DFT results

compound & space group & system & functional & remark & result & expt. \\
\hline
trigonal Cd$_6$S$_5$Se & P$\bar{3}$m1, #164 & - & WC & - & density of states N(E) averaged over approximately E$_F$ ± 0.4 eV 0.172 states/eV per atom & - \\
amorphous Si$_{0.5}$K$_{0.3}$Ge$_{0.2}$O$_{1.55}$ & - & - & r2SCAN+rVV10 & a learned potential made the glass; the cells have voids & minimum thermal conductivity at 300 K (Cahill-Pohl model) 0.75 W/m·K; glass-limit thermal conductivity from Cahill's formula for T ≫ Θ$_D$ 0.81 W/m·K; speed of sound (longitudinal) 4.28 km/s; shear sound velocity 2.50 km/s & - \\
rhombohedral TiMoC$_2$ & R3m, #160 & - & DFT (LDA) & - & density of states N(E) averaged over approximately E$_F$ ± 0.4 eV 0.099 states/eV per atom & - \\
B2 ScRh & - & - & DFT-r2SCAN & - & E$_f$ -1.07 eV/atom & formation enthalpy -189 kJ/mol (powder, direct synthesis calorimetry) \\
trigonal BaCa$_7$Mn$_{15}$BeP$_{16}$(10$\bar{1}$1) surface & P3m1, #156 & - & DFT-r2SCAN & - & specific surface energy 0.64 J m⁻² & - \\
In0.875Al0.125As0.125P0.875/InP on InP(001) & - & - & HSE06 with spin–orbit coupling & - & band offset CBM(InP) − CBM(In$_{0.875}$Al$_{0.125}$As$_{0.125}$P$_{0.875}$) -0.107 eV; band offset VBM(In$_{0.875}$Al$_{0.125}$As$_{0.125}$P$_{0.875}$) − VBM(InP) 0.031 eV; theoretical bandgap of In$_{0.875}$Al$_{0.125}$As$_{0.125}$P$_{0.875}$ 1.460 eV; theoretical bandgap of InP 1.384 eV & - \\
tetragonal Co$_2$TiSi$_2$ & I4/mmm, #139 & - & BEEF-vdW & - & volume per atom 12.8 Å³/atom & - \\
monoclinic MgZn$_2$Te$_3$ & Cc, #9 & Li on the Zn site, site 4a at 0.0 0.25 0.5 & r2SCAN+rVV10 with HSE06 band edges & - & ε(0/−1) − E$_v$ 0.08 eV; E$_c$ − ε(0/−1) 2.51 eV & - \\
hexagonal BaZnOTe & P6$_3$mc, #186 & conduction electrons & r2SCAN with spin–orbit coupling & - & thermopower S with 1e+18 carriers/cm³ at 300 K -337 μV K⁻¹; thermopower S with 1e+19 carriers/cm³ at 300 K -167 μV K⁻¹; thermopower S with 1e+20 carriers/cm³ at 300 K -112 μV K⁻¹; thermopower S with 1e+21 carriers/cm³ at 300 K -35 μV K⁻¹ & - \\
orthorhombic Mg$_3$CdO$_4$ & Cmmm, #65 & at 10 GPa & DFT-r2SCAN & - & distance from cadmium to the furthest atom in its first coordination sphere 2.245 Å; relative volume change -5.343 % & - \\
K2Au2UTe4 & C2/m & - & r2SCAN+rVV10 & - & theoretical bandgap 0.29 eV & - \\
spinel trizirconium tetranitride & - & - & DFT-r2SCAN & - & Zr RMS displacement per axis at 298 K 0.063 Å; N RMS displacement per axis at 298 K 0.068 Å & - \\
trigonal LaBiO$_2$S & P3m1, #156 & - & DFT-r2SCAN & - & compression modulus 104 GPa & - \\
gamma-indium(II) selenide & - & neutral missing In atom, site 3a at 0 0 0.11, In-rich & r2SCAN+rVV10 & - & unrelaxed defect formation energy 3.85 eV & - \\
double perovskite LiLa$_2$SbO$_6$ & - & conduction electrons & HSE06 with spin–orbit coupling & - & thermopower S with 1e+18 carriers/cm³ at 600 K -554 μV K⁻¹; thermopower S with 1e+19 carriers/cm³ at 600 K -357 μV K⁻¹; thermopower S with 1e+20 carriers/cm³ at 600 K -172 μV K⁻¹; thermopower S with 1e+21 carriers/cm³ at 600 K -48 μV K⁻¹ & - \\
orthorhombic Tb$_2$Tl & Pmmn, #59 & - & DFT-r2SCAN & - & total moment (4f moments not included) 0.90 μB per formula unit; μ₀M (excl. 4f moments) 0.12 T; percent spin polarization at the Fermi level excluding 4f moments 49 & - \\